r2SCAN run on full-Heusler Ni2HfSn [Fm-3m] finished: electron-phonon coupling parameter λep = 0.52, percentage of the electron-phonon coupling constant λ from the three lowest branches = 63 %, superconducting Tc = 0.98 K, superconducting critical temperature Tc (anisotropic calculation) = 1.0 K, McMillan Tc = 1.1 K, critical temperature Tc estimated with the Allen–Dynes equation = 1.1 K
PBEsol+SOC run on Cu3Au-type Pt3Sc finished: electron-phonon coupling parameter λep = 0.30, percentage of the electron-phonon coupling constant λ from the three lowest branches = 41 %, superconducting Tc = 0.00 K, superconducting critical temperature Tc (anisotropic calculation) = 0.00 K, electronic specific heat coefficient γ including electron-phonon enhancement = 9.1 mJ/(K² mol of formula units), density of states at the Fermi level for both spins = 0.75 per eV per atom
r2SCAN run on SrNbO3 [Pnma] finished: electron-phonon coupling parameter λep = 0.23, percentage of the electron-phonon coupling constant λ from the three lowest branches = 7 %, superconducting Tc = 0.00 K, superconducting critical temperature Tc (anisotropic calculation) = 0.00 K, electronic specific heat coefficient γ including electron-phonon enhancement = 3.7 mJ/(K² mol of formula units), density of states at the Fermi level for both spins = 0.25 per eV per atom
r2SCAN run on PdRhSe4 (palladium rhodium selenide) [P2/m] finished: electron-phonon coupling parameter λep = 0.27, percentage of the electron-phonon coupling constant λ from the three lowest branches = 34 %, superconducting Tc = 0.00 K, superconducting critical temperature Tc (anisotropic calculation) = 0.00 K, electronic specific heat coefficient γ including electron-phonon enhancement = 4.5 mJ/(K² mol of formula units), density of states at the Fermi level for both spins = 0.25 per eV per atom
r2SCAN run on LaGe5 [Immm] finished: electron-phonon coupling parameter λep = 1.09, percentage of the electron-phonon coupling constant λ from the three lowest branches = 43 %, superconducting Tc = 7.7 K, superconducting critical temperature Tc (anisotropic calculation) = 8.0 K, McMillan Tc = 7.8 K, critical temperature Tc estimated with the Allen–Dynes equation = 8.4 K; vs observed: superconducting temperature 7 K (by magnetic susceptibility and resistivity, on a powder)
r2SCAN run on Sc2AsTe [P63/mmc] finished: electron-phonon coupling parameter λep = 0.21, percentage of the electron-phonon coupling constant λ from the three lowest branches = 11 %, superconducting Tc = 0.00 K, superconducting critical temperature Tc (anisotropic calculation) = 0.00 K, electronic specific heat coefficient γ including electron-phonon enhancement = 6.1 mJ/(K² mol of formula units), density of states at the Fermi level for both spins = 0.53 per eV per atom
r2SCAN run on Ta8W intermetallic [I4/mmm] finished: electron-phonon coupling parameter λep = 0.81, percentage of the electron-phonon coupling constant λ from the three lowest branches = 19 %, superconducting Tc = 5.6 K, superconducting critical temperature Tc (anisotropic calculation) = 5.8 K, McMillan Tc = 5.8 K, critical temperature Tc estimated with the Allen–Dynes equation = 6.1 K
PBEsol+SOC run on ThCoGa intermetallic [P-62m] finished: electron-phonon coupling parameter λep = 0.38, percentage of the electron-phonon coupling constant λ from the three lowest branches = 18 %, superconducting Tc = 0.17 K, superconducting critical temperature Tc (anisotropic calculation) = 0.16 K, McMillan Tc = 0.20 K, critical temperature Tc estimated with the Allen–Dynes equation = 0.20 K
PBEsol run on Pd7Se2 [P21/c] finished: electron-phonon coupling parameter λep = 0.40, percentage of the electron-phonon coupling constant λ from the three lowest branches = 21 %, superconducting Tc = 0.18 K, superconducting critical temperature Tc (anisotropic calculation) = 0.20 K, McMillan Tc = 0.22 K, critical temperature Tc estimated with the Allen–Dynes equation = 0.22 K
r2SCAN run on Nb3SiC [Cmcm] finished: electron-phonon coupling parameter λep = 0.46, percentage of the electron-phonon coupling constant λ from the three lowest branches = 20 %, superconducting Tc = 1.2 K, superconducting critical temperature Tc (anisotropic calculation) = 1.3 K, McMillan Tc = 1.3 K, critical temperature Tc estimated with the Allen–Dynes equation = 1.4 K